Calculated properties

Q: What does revTPSS give for monoclinic Fe4Al13?
A: The μ_spin(Fe) is 0.00 μB.

In experiments on FePt (P4/mmm), the ordered moment is 2.8 μB (for Fe, by neutron diffraction, on a bulk sample).
Q: What does RPBE give for L10 iron platinum?
A: The μ_spin(Fe) is 3.07 μB and the μ_spin(Pt) is 0.38 μB.